DFT results

We ran r2SCAN on AgAl11O17 in Ama2, No. 40 and found that its K/G is 2.46, its longitudinal speed of sound is 8.29 km s⁻¹, its transverse acoustic velocity is 4.25 km s⁻¹, its Debye velocity is 4.77 km s⁻¹, its θ_Debye is 647 K and its minimum lattice thermal conductivity κ_min is 1.9 W/(m·K).

We ran r2SCAN+rVV10 shifted to the HSE06 gap on Tl2PbZrS4 in C2/c, No. 15 and found that its refractive index in the long-wavelength limit is 3.01, its optical permittivity ε_opt is 9.07, its index of refraction at 589 nm is 3.44, its long-wavelength birefringence is 0.068, its Δn(589 nm) is 0.100 and its energy at which direct absorption first reaches 1 per micrometre is 2.40 eV.

When Bi substituting for Al (next to 5 Al and 6 Cu) in η2-AlCu in C2/m (1 in 15) is calculated with rev-vdW-DF2 (remark: doubtful: it includes the strain energy of another functional's geometry), the substitution energy is 1.87 eV.

We ran r2SCAN on Fr3OsO4 in I4/mmm, No. 139 and found that its saturation magnetization is 0.059 T.

When the cubic Mg2Sn (110)/rhombohedral Ba3Nb2O8 (01-12) heterointerface is calculated with r2SCAN+rVV10 with HSE06 band edges, the valence-band offset (Mg2Sn minus Ba3Nb2O8) is 4.38 eV and the conduction-band offset (Mg2Sn minus Ba3Nb2O8) is -1.76 eV.

When ScRhNiZn in F-43m, No. 216 is calculated with HSE06, the formation enthalpy is -0.72 eV per atom.

When Ca3La2Ir2 in C2/m, No. 12 is calculated with r2SCAN, the interband imaginary permittivity ε″ at 3 eV is 11 and the interband imaginary permittivity ε″ at 5 eV is 5.8.

Experimentally, bulk Ag2ZnGeS4 (phase not stated) has a band gap of 2.5 eV (powder). We ran vdW-DF2 on the Ag2ZnGeS4 (010) surface in Pmn21, No. 31 (13.9 Å film) and found that its calculated electronic band gap is 1.07 eV.

When Hf3Se4Te2 in P-3m1, No. 164 is calculated with r2SCAN+D3(BJ), the lowest optical phonon frequency at Γ (imaginary shown as negative) is 17.16 cm-1.

When ScAg2Zn9 in R-3m, No. 166 is calculated with r2SCAN, the optical reflectivity R at 450 nm is 64 %, the optical reflectivity R at 550 nm is 58 %, the optical reflectivity R at 633 nm is 59 % and the optical reflectivity R at 650 nm is 59 %.

We ran r2SCAN on HfTa4B6 in Cmmm, No. 65 (remark: metallic, and in good metals electrons carry most of the heat) and found that its K/G is 1.24, its longitudinal speed of sound is 6.70 km s⁻¹, its transverse acoustic velocity is 4.18 km s⁻¹, its Debye velocity is 4.61 km s⁻¹, its θ_Debye is 620 K and its minimum lattice thermal conductivity κ_min is 1.7 W/(m·K).

We ran r2SCAN and HSE06 on La3MnFeS7 in P63, No. 173 and found that its maximum e_33 over all directions is 1.55 C/m2, its effective d_33 along the optimum direction is 43.0 pC/N, its maximum shear piezoelectric coefficient d is 46.3 pC/N, its magnitude of the hydrostatic piezoelectric coefficient d_h is 12.0 pC/N, its largest longitudinal open-circuit electric field per unit uniaxial stress is 149 mV m/N and its max. coupling kt² is 13.8 %.

When Hf2FeIr in P4/mmm, No. 123 is calculated with r2SCAN, the d ln μ/d ln V of the magnetic moment μ is 2.46 and the K is 184 GPa.

We ran r2SCAN+rVV10 on C12H12N4 in C2/c and found that its formation energy relative to the convex hull is 211 meV/atom, its atomisation energy per atom is 4.99 eV per atom and its ρ_calc is 1.43 g cm⁻³.

We ran r2SCAN on LaRu2Ga2C in P4/mmm, No. 123 and found that its EFG V_zz (C) is 2.56 ×10²¹ V/m² and its η of the EFG at C is 0.00.

We ran the RPA on formation and cohesion (on r2SCAN's orbitals) on InZr2Te4 in P2/m, No. 10 and found that its RPA cohesive energy is 4.15 eV per atom.

We ran r2SCAN on Hf2PN in P63/mmc, No. 194 and found that its N_5d(E_F) of Hf in states/(eV·Hf atom) is 0.20, its N_3p(E_F) of P in states/(eV·P atom) is 0.025 and its N_2p(E_F) of N in states/(eV·N atom) is 0.027.

We ran r2SCAN+rVV10 on Ba5PtAs2O in Cmc21, No. 36 and found that its shear modulus of elasticity is 15.3 GPa, its elastic modulus is 39.7 GPa, its lateral contraction ratio ν is 0.30, its ρ_calc is 6.01 g cm⁻³, its K is 29.7 GPa and its Ranganathan–Ostoja-Starzewski anisotropy index is 1.5.

We ran LMBJ on Mg2Hg2ZnS5 in R3m and found that its harmonic mean of the directional hole effective masses is 0.572 mₑ.

We ran r2SCAN on Ag2Au2Zn7 in Imm2, No. 44 and found that its interband imaginary permittivity ε″ at 3 eV is 12 and its interband imaginary permittivity ε″ at 5 eV is 3.1.

We ran r2SCAN+U on Mo2(PO4)3 in P1, No. 1 and found that its elastic modulus c24 is 13.2 GPa, its elastic modulus c25 is -13.9 GPa, its elastic modulus c26 is 2.8 GPa, its elastic modulus c34 is 7.9 GPa, its elastic modulus c35 is -6.0 GPa and its elastic modulus c36 is 0.6 GPa.

We ran r2SCAN + spin-orbit coupling on hole transport in Sm3TlC in Pm-3m, No. 221 (remark: The undoped crystal's own electrons and holes change the coefficient by 10 μV/K or more up to 10²⁰ per cm³ at 300 K, up to 10²¹ at 600 K and up to 10²¹ at 900 K, and the second set's often at heavier doping and lower temperature too. Those values hang on the overlap, and on giving electrons and holes the same relaxation time. r2SCAN can close a real gap. In the DFT code and without spin-orbit coupling, HSE06 gives these bands no gap) and found that its maximum PF/τ at room temperature is 10 ×10¹⁰ W/(m K² s), its maximum PF/τ at 600 K is 25 ×10¹⁰ W/(m K² s) and its maximum PF/τ at 900 K is 25 ×10¹⁰ W/(m K² s).

When strontium magnesium pyrophosphate in P21/c, No. 14 is calculated with a hybrid's calculation of manganese's light (HSE06 ΔSCF on r2SCAN+U's structure, scaled to measurement), the Mn²⁺ emission energy is 1.839 eV.

We ran Boltzmann equation in r2SCAN on KTiPSe5 in C2/m, No. 12 and found that its Wigner coherence term as a fraction of the total lattice thermal conductivity at room temperature (r2SCAN, Boltzmann transport) is 22.00 %, its max/min LTC anisotropy at room temperature (DFT-r2SCAN + BTE) is 2.76, its κ_lat along the lowest-conductivity axis (T = 300 K, BTE, r²SCAN) is 0.33 W/(m·K), its mean relative phonon linewidth at room temperature (BTE, r2SCAN) is 6.30 % and its r2SCAN direction-averaged lattice thermal conductivity κ_L at room temperature is 0.55 W/(m·K).